Calculated properties

Compound & Symmetry & System & measured & Method & Result \\
\hline
NbWS2Se2 & Cm & 2D form, 1 layer & - & PBE+D3(BJ) & cleaving energy 0.64 J m⁻² \\
Ti8O11 & P1 & - & - & r2SCAN+U & density ρ 4.39 g cm⁻³ \\
SrN2 & I4/mmm & - & - & DFT-HSE06 & ΔHf -0.44 eV/atom \\
TiNbO3N & P-1 & - & - & DFT-r2SCAN & magnetization M 0.00 μB/atom \\
RbAl(CO3)2 & R-3m & - & - & r2SCAN+rVV10 & magnetization M 0.00 μB/atom \\
rock salt zirconium nitride & Fm-3m & +0.5% uniaxial strain along [110] & unstrained ZrN (Fm-3m): band gap = 0 eV (a metal, no gap) & vdW-DF-cx & calculated band gap 0.00 eV \\
Li & Fm-3m & - & volume = 21.35 Å³/atom (diffraction) & DFT-r2SCAN & volume per atom 20.9 Å³ per atom \\
LaPtSb & P63/mmc & - & - & DFT-PBE & calculated band gap 0.00 eV \\
Ti2VC3 & I4/mmm & - & - & DFT-PBEsol & elastic constant C33 610.8 GPa; elastic constant C44 187.9 GPa; direction-averaged Drude plasma frequency 4.470 eV; ab-plane unscreened plasma frequency 4.367 eV; bare c-axis plasma frequency ωp,c 4.670 eV; ⟨ρλ⟩ (orientational average) 11.64 10⁻¹⁶ Ω m² \\
KYZnO3 & P63mc & - & - & DFT-HSE06 & magnetization M 0.00 μB/atom \\
manganese metavanadate (MnV2O6) & C2 & - & - & r2SCAN+U & max. atomic moment 3.96 Bohr magnetons; magnetisation μ0M 0.00 T; E(lowest non-FM order) − E(FM) -3 meV per magnetic atom \\
In4Ga2TeSe5 & Cm & sheet, 2 layers & - & PET-OMat-S+D3(BJ) (machine-learned potential) & cleaving energy 0.31 J m⁻² \\